First-principles data

Compound; Space group; System; experimental value; Theory; Result
P21/m ZrS3(001) on R-3m Bi2Te3(0001); -; -; -; r²SCAN+rVV10 with HSE06 band edges; "valence offset (film less substrate) -1.37 eV; conduction offset (film less substrate) 0.336 eV"
Ba3Ni2NpO9; P-3m1; -; -; HSE06; "sizes of the largest moments within atomic spheres (Ni) 1.36 μB; sizes of the largest moments within atomic spheres (Np) 1.13 μB; sizes of the largest moments within atomic spheres (O) 0.30 μB"
C10H14MgN4O8; P-1; (001) in-plane biaxial strain of +0.75%; unstrained C10H14MgN4O8 (P-1): volume = 9.69 Å³/atom (293 K, diffraction); SevenNet-l3i5+D3(BJ) (machine-learned potential); volume 9.2 Å³/atom
KInW2O8; P-3m1; -; -; HSE06; "computed least direct gap 6.33 eV; computed band gap with spin-orbit coupling 6.26 eV; computed least direct gap with spin-orbit coupling 6.31 eV"
La2GaN3; C2/c; (010) facet, outermost layer 2 La, subsurface 2 N, from the bulk band edges; -; r2SCAN; surface ionization energy 2.43 eV
Hf3Mn2Ga; P4/mmm; -; -; r2SCAN; "plasma frequency 3.40 eV; rms Fermi velocity 3.89 ×10⁵ m/s; resistivity times mean free path 19.2 ×10⁻¹⁶ Ω m²; lowest plasma frequency 2.18 eV; highest plasma frequency 3.87 eV; resistivity times mean free path along best axis 14.9 ×10⁻¹⁶ Ω m²"
ZrZnInGa; Pmmm; -; -; r2SCAN; "plasma frequency 5.72 eV; rms Fermi velocity 9.49 ×10⁵ m/s; resistivity times mean free path 15.0 ×10⁻¹⁶ Ω m²; lowest plasma frequency 5.52 eV; highest plasma frequency 5.95 eV; resistivity times mean free path along best axis 13.9 ×10⁻¹⁶ Ω m²"
Al2SiO5; Pnnm; neutral vacant aluminum site, 4e site (0, 0, 0.24), under Al-rich conditions; -; r2SCAN; "unrelaxed formation energy 14.69 eV; change of net moment 1 μB"
Li2SrSnS4; I-42m; 119Sn Mössbauer spectroscopy; -; r2SCAN; "isomer shift against CaSnO3 or SnO2 (Sn) 1.29 mm/s; quadrupole splitting (Sn) -0.04 mm/s; field gradient Vzz (Sn) 0.54 ×10²¹ V/m²; field gradient's asymmetry (Sn) 0.00"
Y2RuAl3; P63/mmc; -; -; r2SCAN; bulk modulus 104 GPa
SrSnF6; Fm-3m; F vacancy; -; DD-RSH-CAM; "transition level above valence band (+1/0) 9.25 eV; transition level below conduction band (+1/0) 4.39 eV; transition level above valence band (0/-1) 10.51 eV; transition level below conduction band (0/-1) 3.12 eV"
PtSiSb; Pbca; -; -; HSE06+D3; magnetic moment 0.00 μB/atom